Computed values

O vacancy in BaNdGaO4 (P212121) (site 4a at 0.24 0.45 0.3, in the growth that favours it most) was studied in r2SCAN with HSE06 band edges (remark: further charges may be stable), where its defect formation energy at the valence band maximum (q = +2) equals -5.17 eV, its defect formation energy at the valence band maximum (q = +1) equals -1.69 eV and its defect formation energy at the valence band maximum (q = 0) equals 1.21 eV.
Within r2SCAN+rVV10, GeSe monolayer supported on NbS2 is found to have an unrelaxed interfacial cleavage energy of 0.441 J/m^2, an equilibrium interlayer distance d_eq of 3.04 Å, a work function Φ of the contact of 6.28 eV and a sheet-induced vacuum level shift of -1.05 eV.
Within PBEsol, CaS (No. 194) (+1% uniaxial strain parallel to [11-20]) is found to have an atomic volume of 23 Å³ per atom. Experiment gives unstrained CaS (Fm-3m) a volume of 23.03 Å³/atom (diffraction).
Ta2WCr (No. 225) was studied in r2SCAN, where its DOS(E_F) equals 0.88 per eV per atom.